Computed values

formula, symmetry, system, functional, remark, result, lab value
Sr2BN2Cl, "Pnma, #62", -, DFT-r2SCAN, -, constant-volume heat capacity at 50 K 31.8 J/(mol K); constant-volume heat capacity at 100 K 70.2 J/(mol K); constant-volume heat capacity at 200 K 103.8 J/(mol K); constant-volume heat capacity at 298 K 118.2 J/(mol K); constant-volume heat capacity at 600 K 135.6 J/(mol K); constant-volume heat capacity at 1000 K 143.4 J/(mol K), -
Rb2InAt6O18, "R-3, #148", -, DFT-r2SCAN, -, E above hull 64 meV atom⁻¹; density of states at the Fermi energy 0.35 per eV per atom; γ_bare 22.1 mJ/(mol K²); D_calc 7.15 g/cm3; energy of formation including the spin-orbit interaction -0.548 eV per atom, -
ReN2, P21/c, -, "r2SCAN, quasi-harmonic to first order, at constant pressure, with the electrons' part, if any", -, C_p(300 K) from r2SCAN 45.9 J/(mol K), -
La2Pt4GaAl, "P-3m1, #164", -, DFT-r2SCAN, -, E above hull 41 meV atom⁻¹; E_coh per atom 5.76 eV per atom; density of states at the Fermi energy 0.44 per eV per atom; γ_bare 8.32 mJ/(mol K²); D_calc 11.53 g/cm3; energy of formation including the spin-orbit interaction -1.102 eV per atom, -
Sc3RuRh2, "P4/mmm, #123", -, DFT-r2SCAN, -, E above hull 1 meV atom⁻¹; E_coh per atom 5.81 eV per atom; density of states at the Fermi energy 0.38 per eV per atom; γ_bare 5.40 mJ/(mol K²); D_calc 7.44 g/cm3, -
CdI2-type palladium ditelluride, -, -, DFT-r2SCAN, -, superconducting gap parameter Δ 0.19 meV; superconducting gap spread 68 %; London penetration depth λ_L 46 nm; SC coherence length (ξ) 540 nm; phonon-enhanced Sommerfeld coefficient 5.4 mJ/(K² mol of formula units); Fermi-level density of states g(E_F) summed over spin 0.49 per eV per atom, "Sommerfeld coefficient = 6 mJ/(mol K²) (from 0.4 to 3 K, from the normal state's heat capacity, on a single crystal)"
ordered MgTe0.2Se0.8, "P3m1, #156", -, r2SCAN+rVV10, -, vibrational entropy at 50 K 9.8 J/(mol K); vibrational entropy at 100 K 24.8 J/(mol K); vibrational entropy at 200 K 49.8 J/(mol K); vibrational entropy at 298 K 67.4 J/(mol K); vibrational entropy at 600 K 100.8 J/(mol K); vibrational entropy at 1000 K 126.0 J/(mol K), -
Ca3Co4Ga2, "C2/m, #12", -, PBEsol+DMFT, -, electronic specific heat coefficient C_el/T 103.05 mJ/(mol K²), -
defect chalcopyrite cadmium selenogallate (CdGa2Se4), -, -, r2SCAN+rVV10, -, constant-volume heat capacity at 50 K 63.0 J/(mol K); constant-volume heat capacity at 100 K 116.9 J/(mol K); constant-volume heat capacity at 200 K 155.4 J/(mol K); constant-volume heat capacity at 298 K 165.2 J/(mol K); constant-volume heat capacity at 600 K 172.2 J/(mol K); constant-volume heat capacity at 1000 K 173.6 J/(mol K), -
V7Ru, "I4/mmm, #139", -1.5% [001] uniaxial strain, PBEsol+DMFT, -, electronic specific heat coefficient C_el/T 25.440 mJ/(mol K²), -
silver(I) sulfate (Ag2SO4), "I-42m, #121", -, DFT-r2SCAN, -, vibrational entropy at 50 K 40.6 J/(mol K); vibrational entropy at 100 K 87.5 J/(mol K); vibrational entropy at 200 K 152.6 J/(mol K); vibrational entropy at 298 K 199.5 J/(mol K); vibrational entropy at 600 K 298.9 J/(mol K); vibrational entropy at 1000 K 381.5 J/(mol K), "Ag2SO4 (orthorhombic, Fddd): standard entropy = 200 J/(mol K) (298 K)"
AgTeSe2, I4mm, -, DFT-r2SCAN, -, E above hull 69 meV atom⁻¹; E_coh per atom 2.55 eV per atom; density of states at the Fermi energy 0.30 per eV per atom; γ_bare 2.84 mJ/(mol K²); D_calc 6.73 g/cm3; energy of formation including the spin-orbit interaction 0.004 eV per atom, -
Hf12TlPbGe4C6, "P-6, #174", -, "r2SCAN, harmonic", -, "upper-to-lower edge frequency ratio of the lowest phonon band gap (r2SCAN, 1 if no gap) 1.16; zero-point energy (r2SCAN) 45.6 meV atom⁻¹; S_vib(298 K, r2SCAN) 718 J/(mol K)", -
CuZn2GaS4, "I-42m, #121", -, "r2SCAN, quasi-harmonic to first order, at constant pressure, with the electrons' part, if any", -, C_p(300 K) from r2SCAN 180.8 J/(mol K), -
NiZnSn, F-43m, -, DFT-r2SCAN, -, E above hull 36 meV atom⁻¹; E_coh per atom 3.29 eV per atom; density of states at the Fermi energy 0.41 per eV per atom; γ_bare 2.91 mJ/(mol K²); D_calc 7.93 g/cm3; energy of formation including the spin-orbit interaction -0.159 eV per atom, -
CaFeIrP2, "I-4m2, #119", "(100) slab, film 5.8 angstroms in thickness", PBEsol+DMFT, "doubtful: the cells may differ in a second way, such as a distortion that only some of them made, so their differences needn't come from the stated change", electronic specific heat coefficient C_el/T 12.555 mJ/(mol K²), -